YMg2ZrAu4 (P4/mmm, No. 123) was studied in r²SCAN, where its a-axis resistivity at 300 K equals 27 μΩ cm and its electrical resistivity along the c axis at 300 K equals 23 μΩ cm.

La2Ni2GeAs (P-6m2, No. 187) was studied in r²SCAN, where its a-axis resistivity at 300 K equals 31 μΩ cm and its electrical resistivity along the c axis at 300 K equals 630 μΩ cm.

Fe8Co (I4/mmm, No. 139) was studied in GGA-PBEsol, where its a-axis resistivity at 300 K equals 7.2 μΩ cm and its electrical resistivity along the c axis at 300 K equals 7.0 μΩ cm.

HfTaN (P4/nmm, No. 129) was studied in PBEsol + SOC, where its a-axis resistivity at 300 K equals 21 μΩ cm and its electrical resistivity along the c axis at 300 K equals 33 μΩ cm.

BaIrGe3 (I4mm, No. 107) was studied in r²SCAN, where its a-axis resistivity at 300 K equals 33 μΩ cm and its electrical resistivity along the c axis at 300 K equals 23 μΩ cm.

Zr5Sn3N (P63/mcm) was studied in r²SCAN, where its a-axis resistivity at 300 K equals 110 μΩ cm and its electrical resistivity along the c axis at 300 K equals 52 μΩ cm.

Within r²SCAN, palladosilicide (palladium silicide) is found to have an a-axis resistivity at 300 K of 25 μΩ cm and an electrical resistivity along the c axis at 300 K of 18 μΩ cm. As measured, Pd2Si (P-62m) has a resistivity of 18.9 μΩ cm (Fe2P type, single crystal, in the basal plane, 298 K) and a resistivity of 13.73 μΩ cm (single crystal, along c, 293 K).

Y2CoGa8 (P4/mmm, No. 123) was studied in r²SCAN, where its a-axis resistivity at 300 K equals 17 μΩ cm and its electrical resistivity along the c axis at 300 K equals 51 μΩ cm.

ThCr2Si2-type BaRu2As2 was studied in r²SCAN, where its a-axis resistivity at 300 K equals 25 μΩ cm and its electrical resistivity along the c axis at 300 K equals 40 μΩ cm. When it is measured, the resistivity is 170 μΩ cm (polycrystal, 310 K, DC four-probe).